Simulation summary

| Formula | Space group | Case | Functional | Remark | Result | measured |
|---|---|---|---|---|---|---|
| Fe<sub>3</sub>Pt<sub>4</sub>Cu<sub>2</sub> | C2/m, #12 | - | r2SCAN meta-GGA | - | C<sub>46</sub> -0.8 GPa | - |
| BaMg<sub>2</sub>Al<sub>2</sub>N<sub>4</sub> | Cm, #8 | - | r2SCAN meta-GGA | - | average Bader volume of Ba 21.5 Å³; average Bader volume of Mg 5.2 Å³; average Bader volume of Al 4.1 Å³; average Bader volume of N 18.8 Å³ | - |
| NaZnAs | P4/nmm | - | HSE06 hybrid DFT | - | magnetic moment per atom 0.00 μ_B/atom | - |
| In2GeSe | I-42d | electrons | r2SCAN + spin-orbit coupling | The undoped crystal's own electrons and holes change the coefficient by 10 μV/K or more up to 10¹⁸ per cm³ at 600 K and up to 10¹⁸ at 900 K, and the second set's often at heavier doping and lower temperature too. Those values hang on the gap, and on giving electrons and holes the same relaxation time. r2SCAN usually makes a gap too narrow. HSE06 gives these bands a gap of 0.43 eV | maximum power factor per unit relaxation time (PF/τ) for Seebeck magnitudes ≥ 100 μV/K at 600 K 1.5 ×10¹⁰ W/(m K² s); maximum power factor per unit relaxation time (PF/τ) for Seebeck magnitudes ≥ 100 μV/K at 900 K 2.7 ×10¹⁰ W/(m K² s) | - |
| La<sub>8</sub>As<sub>3</sub>PS<sub>4</sub> | R-3m, #166 | neutral hydrogen interstitial, 32 atoms per supercell | r2SCAN meta-GGA | - | maximum change in position of a host atom 0.144 Å | - |
| Sr<sub>4</sub>CuSn<sub>8</sub> | Pmm2, #25 | - | r2SCAN meta-GGA | - | density of states at the Fermi energy including spin-orbit interaction 0.52 per eV per atom | - |
| RbAgPuBr6 | P-31c | - | r2SCAN+U | - | mean atoms-in-molecules (AIM) charge on Rb 0.88 e; mean atoms-in-molecules (AIM) charge on Ag 0.56 e; mean atoms-in-molecules (AIM) charge on Pu 2.13 e; mean atoms-in-molecules (AIM) charge on Br -0.59 e | - |
| ZnSnSb2 | I-42d | holes | r2SCAN + spin-orbit coupling | The undoped crystal's own electrons and holes change the coefficient by 10 μV/K or more up to 10¹⁸ per cm³ at 300 K, up to 10¹⁹ at 600 K and up to 10²⁰ at 900 K, and the second set's often at heavier doping and lower temperature too. Those values, of which some even have their sign reversed, hang on the gap, and on giving electrons and holes the same relaxation time. r2SCAN usually makes a gap too narrow | (S²σ/τ)_max at T = 300 K 3.7 ×10¹⁰ W/(m K² s); (S²σ/τ)_max at T = 600 K 14 ×10¹⁰ W/(m K² s); (S²σ/τ)_max at T = 900 K 30 ×10¹⁰ W/(m K² s) | - |
| KTc<sub>2</sub>Cl<sub>11</sub> | P-1, #2 | - | r2SCAN+rVV10 | - | heat of formation -1.11 eV per atom | - |
| orthorhombic AlScMg$_{4}$Ag$_{2}$S$_{8}$ | Cmmm | - | r2SCAN meta-GGA | - | V/N 18.0 Å³ per atom | - |
| Zr<sub>2</sub>MnCu | Immm, #71 | - | MACE-MPA-0 (machine-learned potential) | - | V/N 17.0 Å³ per atom | - |
| cesium cadmium tribromide | P6<sub>3</sub>/mmc, #194 | barium-on-cesium substitution | r2SCAN+rVV10 with HSE06 band edges | - | (+/0) CTL above the VBM 3.21 eV; (+/0) CTL below the CBM 0.91 eV | - |
| Cs<sub>2</sub>PbF<sub>2</sub>Cl<sub>2</sub> (100) | I4/mmm, #139 | 7.3-Å-thick slab | DFT-LDA | - | CBM depth below vacuum 1.93 eV | - |
| ZnGa<sub>2</sub>Se<sub>2</sub>S<sub>2</sub> | C2, #5 | n-type carriers | r2SCAN + spin-orbit coupling | - | Seebeck coefficient α for a doping density of 1e+18/cm³ at 600 K -387 μV K⁻¹; Seebeck coefficient α for a doping density of 1e+19/cm³ at 600 K -200 μV K⁻¹; Seebeck coefficient α for a doping density of 1e+20/cm³ at 600 K -78 μV K⁻¹ | - |
| FeAl5 | P-62m | - | DFT (PBEsol) | doubtful | maximum site-projected spin moment 0.228 μB | - |
| ScPdAgZn | F-43m, #216 | - | r2SCAN meta-GGA | - | real permittivity ε′ at 633 nm -5.2; optical dielectric constant (imaginary part, 633 nm) 3.4 | - |
| Zr<sub>6</sub>AlSn | P4/mmm, #123 | - | PET-OMAD-S (machine-learned potential) | - | V/N 20.8 Å³ per atom | - |
| Zr<sub>2</sub>Fe<sub>3</sub>Ge (10-12) | P6<sub>3</sub>/mmc, #194 | Zr termination above 2 Fe, Zr and Fe | r2SCAN meta-GGA | - | on-site magnetic moment μ of the outermost Zr atoms 0.56 μB; on-site magnetic moment μ of the outermost Fe atoms 2.75 μB | - |
| Ca2PdIn3 | Pmm2 | - | r2SCAN meta-GGA | - | imaginary part of the interband dielectric function at 3 eV 9.1; imaginary part of the interband dielectric function at 5 eV 4.5 | - |
| Sc2TaB6 | P6/mmm | - | r2SCAN meta-GGA | - | crystallographic density D<sub>x</sub> 6.49 g/cc; signed distance to the hull of all other phases (positive above) -24 meV per atom; cohesive energy (E<sub>coh</sub>) 6.86 eV per atom; total DOS at the Fermi energy 0.17 per eV per atom | - |
| K<sub>6</sub>Br<sub>2</sub>Cl<sub>3</sub>F | C2/m, #12 | - | r2SCAN+rVV10 | - | energy above hull (E<sub>hull</sub>) 49 meV per atom; cohesive energy (E<sub>coh</sub>) 3.36 eV per atom; crystallographic density D<sub>x</sub> 2.40 g/cc | - |
| Ti<sub>3</sub>MnFe<sub>2</sub> | P4/mmm, #123 | P = 2 GPa | DFT (PBEsol) | without LO-TO splitting | highest-frequency Γ mode without LO–TO splitting 375 cm^-1 | - |
| Sr<sub>2</sub>ScSbO<sub>6</sub> | C2/m, #12 | - | HSE06 hybrid DFT | - | computed smallest valence-to-conduction band separation at the same k-point 5.61 eV; computed band gap including spin-orbit coupling 5.61 eV; computed min. direct gap (incl. SOC) 5.61 eV | - |
| NbIr3 | Pm-3m | - | r2SCAN meta-GGA | - | ratio of absorption cross-section to particle volume for a small sphere suspended in water at wavelengths of 400 to 700 nm 5.5 μm²/μm³; ratio of absorption cross-section to particle volume for a small sphere suspended in water at wavelengths of 700 to 1350 nm 2.9 μm²/μm³ | - |
| Sn<sub>4</sub>CdPbS<sub>2</sub>Te<sub>4</sub> | Cm, #8 | - | DFT (PBEsol) | doubtful: the gap is so narrow that the bands may be inverted | electron band mass 0.16 m_0 | - |
| CdP2 | I4122 | - | HSE06 hybrid DFT | - | V/N 22.4 Å³ per atom | CdP2 (Pna21): volume = 23.07 Å³/atom (diffraction) |
| Ba11InAs9 | Iba2 | - | r2SCAN+rVV10 | - | m<sub>e</sub>* (DOS) 3.2 m_0; 300 K effective density of conduction-band states N<sub>C</sub> 1.4e+20 cm^-3; energy offset of the second conduction band from the first 0.00 eV; m<sub>h</sub>* 0.58 m_0; valence-band density-of-states effective mass 0.56 m_0; VB effective density of states at 300 K 1.1e+19 cm^-3 | - |
| AgGa6Al12 | R-3 | - | r2SCAN meta-GGA | - | modulus of rigidity 11.0 GPa; Young's modulus (Y) 31.5 GPa; Poisson ratio 0.43; crystallographic density D<sub>x</sub> 4.26 g/cc; bulk modulus of elasticity 70.7 GPa; elastic anisotropy index Aᵁ 0.88 | - |
| Zr<sub>2</sub>Co<sub>2</sub>Zn<sub>3</sub> | C2/m, #12 | - | r2SCAN meta-GGA | - | mean atoms-in-molecules (AIM) charge on Zr 1.45 e; mean atoms-in-molecules (AIM) charge on Co -0.98 e; mean atoms-in-molecules (AIM) charge on Zn -0.32 e | - |
| Nb<sub>5</sub>VRu<sub>4</sub> | C2/m, #12 | - | r2SCAN meta-GGA | - | largest sphere-integrated spin magnetisation 1.29 μB | - |
| La<sub>3</sub>O<sub>2</sub>Se<sub>2</sub> | C2/m, #12 | - | r2SCAN meta-GGA | - | PDOS(E<sub>F</sub>) of lanthanum 5d orbitals per eV per atom of La 0.51; PDOS(E<sub>F</sub>) of lanthanum 4f orbitals per eV per atom of La 0.087; PDOS(E<sub>F</sub>) of oxygen 2p orbitals per eV per atom of O 0.033; PDOS(E<sub>F</sub>) of selenium 4p orbitals per eV per atom of Se 0.028 | - |
| Co<sub>4</sub>RhIr | F-43m, #216 | - | r2SCAN meta-GGA | - | principal EFG component V<sub>zz</sub> at the Co site -5.86 ×10²¹ V/m²; quadrupole asymmetry parameter for cobalt 0.00; magnitude of C<sub>Q</sub>(Co) 59.5 MHz; highest-frequency Co NQR line 12.7 MHz; principal EFG component V<sub>zz</sub> at the Rh site 0.00 ×10²¹ V/m²; principal EFG component V<sub>zz</sub> at the Ir site 0.00 ×10²¹ V/m² | - |